[r²SCAN+rVV10] Na2Ce2NpS6 (C2/m): theoretical least direct gap = 0.16 eV, theoretical band gap with spin-orbit coupling = 0.08 eV
[DFT (r2SCAN)] F4FrRh (No. 15): theoretical least direct gap = 0.86 eV, theoretical band gap with spin-orbit coupling = 0.81 eV, theoretical least direct gap with spin-orbit coupling = 0.81 eV
[DFT (r2SCAN)] AgBe2F6Tl (No. 15): theoretical least direct gap = 4.10 eV, theoretical band gap with spin-orbit coupling = 3.93 eV
[hybrid DFT (HSE06)] RbNa3S2 (C2/m): theoretical least direct gap = 2.89 eV, theoretical band gap with spin-orbit coupling = 2.89 eV
[hybrid DFT (HSE06)] La2NdO6Rb3 (No. 12) (remark: 4f levels left out): theoretical least direct gap = 4.86 eV
[hybrid DFT (HSE06)] BiSe2 (No. 12): theoretical least direct gap = 1.61 eV, theoretical band gap with spin-orbit coupling = 0.98 eV, theoretical least direct gap with spin-orbit coupling = 1.11 eV
[hybrid DFT (HSE06)] BaCoO5Ru (No. 131): theoretical least direct gap = 2.30 eV
[hybrid DFT (HSE06)] HfPb2S4 (No. 55): theoretical least direct gap = 1.86 eV, theoretical band gap with spin-orbit coupling = 1.54 eV, theoretical least direct gap with spin-orbit coupling = 1.54 eV
[GLLB-SC] CaN2Zn2 (No. 164), at the r²SCAN equilibrium geometry: theoretical least direct gap = 1.71 eV; vs experimental value: band gap = 1.92 eV (trigonal, isostructural to CaMg2N2, ceramic, 300 K, photoluminescence)
[hybrid DFT (HSE06)] Br6K4Mn (No. 167): theoretical least direct gap = 4.97 eV, theoretical band gap with spin-orbit coupling = 4.67 eV
[hybrid DFT (HSE06)] HfSe2 (No. 166): theoretical least direct gap = 2.23 eV, theoretical band gap with spin-orbit coupling = 0.83 eV, theoretical least direct gap with spin-orbit coupling = 1.97 eV; vs experimental value: HfSe2 (1T, P-3m1): smallest direct gap = 2.02 eV (reflectivity); HfSe2 (P-3m1): band gap = 1.13 eV
[hybrid DFT (HSE06)] CrFe3O24P6Sn2 (No. 146): theoretical least direct gap = 1.71 eV, theoretical band gap with spin-orbit coupling = 1.64 eV